Calculated properties

With r2SCAN+rVV10, we obtain for amorphous aluminum silicon hafnium zirconium oxide (Al₀.₃₉Si₀.₃₁Hf₀.₂₁Zr₀.₀₉O₁.₈₀₅) (remark: a learned potential made the glass) a vibrational entropy at 300 K of 1.86 k_B per atom and a vibrational zero-point energy of 88.2 meV/atom.
With PBEsol+DMFT, we obtain for Ti₂CoAl (No. 160) an electronic specific heat coefficient of 8.332 mJ/(mol K²).
Calculations on the (110) surface of Ir8Cu (I4/mmm) (17.2 Å film) with PBEsol+DMFT yield an electronic specific heat coefficient of 24.111 mJ/(mol K²).
Calculations on hexagonal perovskite rubidium nickel chloride (RbNiCl3) with r2SCAN+U yield a CV at 50 K of 48.0 J/(mol K), a CV at 100 K of 86.0 J/(mol K), a CV at 200 K of 112.0 J/(mol K), a CV at 298 K of 118.5 J/(mol K), a CV at 600 K of 123.0 J/(mol K) and a CV at 1000 K of 124.0 J/(mol K).
With r²SCAN, we obtain for Hf₂Al₃ (No. 83) a convex hull distance ΔE_hull of 57 meV/atom, an E_coh of 5.14 eV/atom, an electronic density of states at the Fermi level N(EF) of 0.47 per eV per atom, a γ_band of 5.55 mJ/(mol K²), a density ρ of 8.08 g/cm3 and a formation energy per atom including spin-orbit coupling of -0.443 eV/atom. In the lab, Hf2Al3 (Fdd2) shows a density of 8.036 g/cm³ (X-ray).
Calculations on Fe5B2Si (I4/mcm) (at 12 GPa) with PBEsol+DMFT yield an electronic specific heat coefficient of 54.544 mJ/(mol K²).
With r²SCAN, we obtain for NiCu₃ (No. 166) a convex hull distance ΔE_hull of 68 meV/atom, an E_coh of 4.02 eV/atom, an electronic density of states at the Fermi level N(EF) of 0.47 per eV per atom, a γ_band of 4.40 mJ/(mol K²) and a density ρ of 9.27 g/cm3.
With r²SCAN, we obtain for Zr₃NiPt₂Ga₂Al (No. 38) a convex hull distance ΔE_hull of 9 meV/atom, an E_coh of 5.67 eV/atom, an electronic density of states at the Fermi level N(EF) of 0.22 per eV per atom, a γ_band of 4.68 mJ/(mol K²), a density ρ of 9.65 g/cm3 and a formation energy per atom including spin-orbit coupling of -0.962 eV/atom.
Calculations on Ni₃IrPt₄ (No. 139) with r²SCAN yield a convex hull distance ΔE_hull of 54 meV/atom, an E_coh of 5.53 eV/atom, an electronic density of states at the Fermi level N(EF) of 1.03 per eV per atom, a γ_band of 19.52 mJ/(mol K²), a density ρ of 17.62 g/cm3 and a formation energy per atom including spin-orbit coupling of -0.054 eV/atom.
With r²SCAN, we obtain for V6W5Ge (Immm) a convex hull distance ΔE_hull of 72 meV/atom, an E_coh of 6.10 eV/atom, an electronic density of states at the Fermi level N(EF) of 0.64 per eV per atom, a γ_band of 18.1 mJ/(mol K²), a density ρ of 12.52 g/cm3 and a formation energy per atom including spin-orbit coupling of -0.110 eV/atom.
Calculations on Ir (R-3m) with GGA-PBEsol yield a minimum optical phonon frequency ω_min at the Γ point (imaginary modes negative) of 102.5 cm^-1, a mean coefficient of linear thermal expansion at T = 300 K of 6.239 10⁻⁶/K, a linear thermal expansion coefficient perpendicular to the c axis at 300 K of 6.074 10⁻⁶/K, a linear thermal expansion coefficient parallel to the c axis at 300 K of 6.567 10⁻⁶/K, a Grüneisen constant γ at 300 K of 2.507 and an isobaric heat capacity at 300 K of 25.03 J/(mol K). When Ir (Fm-3m) is measured, the linear thermal expansion coefficient is 6.5 10⁻⁶/K (273 to 373 K), the linear thermal expansion coefficient is 6.8 10⁻⁶/K (approximate design value) and the Grüneisen parameter is 1.97. When Ir (fcc, Fm-3m) is measured, the linear thermal expansion coefficient is 6.5 10⁻⁶/K (293 to 373 K) and the heat capacity is 25 J/(mol K) (298 K).
Calculations on Ba₂InGaSe₅ (No. 36) with r2SCAN+rVV10 yield a phonon entropy at 50 K of 64.8 J/(mol K), a phonon entropy at 100 K of 160.2 J/(mol K), a phonon entropy at 200 K of 293.4 J/(mol K), a phonon entropy at 298 K of 378.9 J/(mol K), a phonon entropy at 600 K of 532.8 J/(mol K) and a phonon entropy at 1000 K of 646.2 J/(mol K).
With GGA-PBEsol, we obtain for Ga₅P₄As (No. 44) a minimum optical phonon frequency ω_min at the Γ point (imaginary modes negative) of 69.75 cm^-1, a mean electronic dielectric constant ε∞ of 11.20, a mean coefficient of linear thermal expansion at T = 300 K of 4.767 10⁻⁶/K, a Grüneisen constant γ at 300 K of 0.653, an isobaric heat capacity at 300 K of 221.8 J/(mol K) and an entropy at 298.15 K of 279.1 J/(mol K).
Calculations on BaCa₂O₃ (No. 164) with r2SCAN, quasi-harmonic to first order, at constant pressure, with the electrons' part, if any yield a Cp(300 K) from r2SCAN of 135.6 J/(mol K).
With r²SCAN, we obtain for alpha-silver aluminate (AgAlO2) a volume V at T = 300 K of 11.14 Å3/atom, a mass density at 300 K of 6.22 g/cm3, a static bulk modulus of 172 GPa, a bulk modulus B at 0 K of 167 GPa, a bulk modulus B at 300 K of 165 GPa and a heat capacity Cp at 300 K of 74.0 J/(mol K). Measurements on AgAlO2 (P63/mmc) find a volume of 11.09 Å³/atom (diffraction).
With r²SCAN, we obtain for CuSCN (P63mc) a phonon entropy at 50 K of 12.8 J/(mol K), a phonon entropy at 100 K of 35.6 J/(mol K), a phonon entropy at 200 K of 74.4 J/(mol K), a phonon entropy at 298 K of 103.6 J/(mol K), a phonon entropy at 600 K of 161.6 J/(mol K) and a phonon entropy at 1000 K of 208.4 J/(mol K).
Calculations on Ti₂V₂Mn (No. 139) with r²SCAN yield a convex hull distance ΔE_hull of 83 meV/atom, an E_coh of 4.40 eV/atom, an electronic density of states at the Fermi level N(EF) of 1.21 per eV per atom, a γ_band of 14.25 mJ/(mol K²) and a density ρ of 5.70 g/cm3.
With PBEsol+DMFT, we obtain for Mo₄W (No. 2) an electronic specific heat coefficient of 6.970 mJ/(mol K²).
Calculations on La₁₂Ru₆Sn (No. 204) with r²SCAN yield a convex hull distance ΔE_hull of 86 meV/atom, an E_coh of 4.95 eV/atom, an electronic density of states at the Fermi level N(EF) of 0.96 per eV per atom, a γ_band of 43.1 mJ/(mol K²), a density ρ of 7.26 g/cm3 and a formation energy per atom including spin-orbit coupling of -0.305 eV/atom.
Calculations on HfZr₂Pt₂NiAl₃ (No. 38) with PBEsol+DMFT yield an electronic specific heat coefficient of 5.220 mJ/(mol K²).
Calculations on Ca₃PdPt₈ (No. 160) with r²SCAN yield a convex hull distance ΔE_hull of 12 meV/atom, an E_coh of 5.46 eV/atom, an electronic density of states at the Fermi level N(EF) of 0.42 per eV per atom, a γ_band of 11.9 mJ/(mol K²), a density ρ of 13.69 g/cm3 and a formation energy per atom including spin-orbit coupling of -0.785 eV/atom.
With r²SCAN, we obtain for V5Al8 (Cm) an E_coh of 4.26 eV/atom, an electronic density of states at the Fermi level N(EF) of 0.42 per eV per atom, a γ_band of 12.7 mJ/(mol K²) and a density ρ of 4.04 g/cm3. Experiment gives V5Al8 (I-43m) a density of 4.004 g/cm³ (X-ray).
With first-order quasi-harmonic phonons in HSE06 (with r2SCAN's k-mesh correction), we obtain for alpha-zinc silicate (Zn2SiO4) a HSE06 direction-averaged linear CTE at 300 K of 1.3 10⁻⁶/K, a HSE06 mean CLTE, 300 K to 1000 K of 2.7 10⁻⁶/K, an average Grüneisen parameter at 300 K (HSE06) of 0.22, an isochoric temperature derivative of pressure at 300 K from the HSE06 hybrid functional of 0.51 MPa/K, a HSE06 bulk modulus (Reuss average) at 300 K of 132.2 GPa and a heat capacity at constant pressure at 300 K by HSE06 of 123.2 J/(mol K). In experiments on it, the linear thermal expansion coefficient is 3.2 10⁻⁶/K (willemite), the Grüneisen parameter is 0.52 (willemite, high-temperature limit, thermal expansion) and the heat capacity is 121.3 J/(mol K) (willemite, 298 K).
With r²SCAN, we obtain for Ba₂Cu(PO₄)₂ (No. 12) a phonon entropy at 50 K of 26 J/(mol K), a phonon entropy at 100 K of 83 J/(mol K), a phonon entropy at 200 K of 186 J/(mol K), a phonon entropy at 298 K of 268 J/(mol K), a phonon entropy at 600 K of 450 J/(mol K) and a phonon entropy at 1000 K of 602 J/(mol K).